Calculated properties

CoFeRhS$_4$ [P4$_1$22] by r2SCAN => on-site magnetic moment m_Co -2.00 Bohr magnetons, on-site magnetic moment m_Fe 3.64 Bohr magnetons
cubic CdS(110)/Sr$_2$Ta$_2$O$_7$(010) junction, coincidence cell 2 by r2SCAN+rVV10 => ideal work of separation 0.418 J/m², shortest interatomic distance across the interface 2.28 Å, interfacial dipole 0.502 eV
monoclinic Cu$_2$SiS$_3$ [Cc], P-on-Si substitution, at the allowed chemical potentials that minimize its formation energy by r2SCAN with HSE06 band edges => formation energy E$_f$ of the defect with charge -1 for a Fermi level at the top of the valence band 3.42 eV
SC16 GaAs [Pa$\bar{3}$], +0.8% isotropic strain within the (001) plane by PBEsol => mean atomic volume 21.0 Å³ per atom [observed: unstrained GaAs (F-43m): volume 22.59 Å³/atom (diffraction)]
MnFe [Cmmm] by PET-OMat-S (machine-learned potential) => mean atomic volume 11.2 Å³ per atom
R-3m Ge4As2Te7(0001) on R-3c LaAlO3(0001) by r2SCAN+rVV10 with HSE06 band edges => band offset VBM(Ge$_4$As$_2$Te$_7$) − VBM(LaAlO$_3$) 2.91 eV
Ag$_2$Cu$_2$NpS$_4$ [C2/m] by r2SCAN => abs(m$_{spin}$) on Np (SOC) 2.81 Bohr magnetons
In$_2$Al$_2$PAs$_3$ [P3m1], -1.2% isotropic strain within the (10$\bar{1}$0) plane by r2SCAN (remark: without LO-TO splitting) => highest Γ-point phonon frequency 437 cm^-1
Ca$_2$AgSi$_2$ [C2/m] by r2SCAN => C11 100 GPa, C12 41.7 GPa, C13 34.4 GPa, C22 125 GPa, C23 29.6 GPa, C33 106 GPa
Zr$_6$WIr$_5$ [Immm] by r2SCAN => ε$_2$^inter(0.5 eV) 80, ε$_2$^inter(0.75 eV) 51, ε$_2$^inter(1 eV) 36, ε$_2$^inter(1.25 eV) 29, ε$_2$^inter(1.5 eV) 27, ε$_2$^inter(2 eV) 22
Er$_2$RhSi$_3$ [P6$_3$/mmc] by r2SCAN => ε$_2$^inter(0.5 eV) 29, ε$_2$^inter(0.75 eV) 28, ε$_2$^inter(1 eV) 26, ε$_2$^inter(1.25 eV) 17, ε$_2$^inter(1.5 eV) 19, ε$_2$^inter(2 eV) 23
C$_2$I$_4$O$_2$Pt$_2$ [C2/c], pressure: 4 GPa by rVV10 => average electron effective mass 0.98 mₑ
Mg$_2$AlSi$_2$ [Immm], +1.6% axial strain along [010] at fixed cross-section by PBEsol => DOS near E$_F$ (about ±0.2 eV) 0.375 states/eV per atom, strain energy 2.137 meV/atom, stress along the uniaxial loading direction (positive for tension) 2.204 GPa
CaCu3Ge4O12 [Im-3] by HSE06 => cell parameter a 7.211 Å, density ρ 6.317 g/cc, mean NN distance 1.940 Å, mean bond length at the Ge site for 6-fold coordination 1.898 Å [observed: a = 7.202 Å]
FeCo$_4$Pt$_3$ [Immm] by r2SCAN => magnetic moment 1.50 μB per atom
In$_6$Se$_3$S$_4$ [R3] by r2SCAN => bulk modulus 56 GPa
andrémeyerite (BaFe$_2$Si$_2$O$_7$) by HSE06 => largest magnitude of the magnetisation integrated over one Fe-centred atomic sphere 3.38 Bohr magnetons
Rb$_2$AsP$_2$ [Fmmm] by r2SCAN+rVV10 shifted to the HSE06 gap => refractive index n along [100] at λ = 589 nm 2.51, n$_b$(589 nm) 1.98, index of refraction along c at a wavelength of 589 nm 5.27
HfCoCuSn [F-43m] by r2SCAN => bulk modulus 151 GPa
NaScF$_4$ [P3$_1$] by r2SCAN => effective hole mass parallel to the ab plane 49 mₑ, c-axis hole mass m$_h$,c 19 mₑ
IrTe$_2$ [P$\bar{3}$m1] by PBEsol + spin-orbit coupling => electrical resistivity at 300 K 38.0 μΩ-cm [observed: IrTe2 (C2/m): resistivity 120 μΩ cm (polycrystal, 300 K, PPMS resistivity)]
CuInGa$_4$Te$_8$ [P$\bar{4}$2m], 600 K by r2SCAN+rVV10 => median free path of the heat carriers 32 nm, thermal-conductivity-weighted median phonon group velocity 1.6 km/s, thermal-conductivity-weighted median phonon lifetime 18 ps
inverse perovskite Sr$_3$GeO [Pnma], p-type conduction by HSE06 + spin-orbit coupling => thermoelectric power (TEP) at 600 K with doping of 1e+18 per cubic centimetre 509 uV/K, thermoelectric power (TEP) at 600 K with doping of 1e+19 per cubic centimetre 318 uV/K, thermoelectric power (TEP) at 600 K with doping of 1e+20 per cubic centimetre 156 uV/K
Fe3Ga2 [R-3m], (10-11) surface, 16.7 Å film by r2SCAN => electron work function 4.42 eV
SrGa4O7 [Pmn21] by HSE06 => electronic dielectric constant 3.01, n 1.74, Δn 0.008, normal-incidence reflectivity from ε$_∞$ 0.072, electronic part of the polarisability (α$_{el}$) 16.2 Å³ per formula unit
Sr2ZnAl3 [Cm], La substituting for Sr (site 2 of 2), 1 in 8 by r2SCAN => cell parameter a 11.09 Å, lattice constant b 4.716 Å, unit cell dimension c 7.863 Å, average distance from the dopant site to its 16 nearest neighbors 3.521 Å, lattice volume change on a per-atom basis -0.901 %
Y$_{0.5}$Bi$_{0.5}$Sc$_{0.5}$In$_{0.5}$O$_3$/AgTaO$_3$ (substrate: AgTaO$_3$(001)) by a dielectric-dependent hybrid + spin-orbit coupling (remark: this method failed a lab check: barrier for electrons) => band offset CBM(AgTaO$_3$) − CBM(Y$_{0.5}$Bi$_{0.5}$Sc$_{0.5}$In$_{0.5}$O$_3$) -1.368 eV
BSeF [Pm] by HSE06 => calculated E$_g$ (1L) 4.46 eV
xenotime YPO$_4$ by r2SCAN => mean atoms-in-molecules (AIM) basin volume for Y 11.8 Å³, mean atoms-in-molecules (AIM) basin volume for P 2.7 Å³, mean atoms-in-molecules (AIM) basin volume for O 14.3 Å³
Zn2AlCr3Se8 [R-3m] by r2SCAN => C11 135 GPa, C12 52.3 GPa, C13 44.9 GPa, C33 143 GPa, C44 34.8 GPa, C14 9.5 GPa
Be(0001)/InGaP$_2$(100) [zincblende (110)] junction by r2SCAN+rVV10 => shortest interatomic distance across the interface 2.24 Å, interfacial dipole 1.03 eV
SbB3P2As2 [P3m1] by GFN1-xTB (tight binding) => mean atomic volume 14.5 Å³ per atom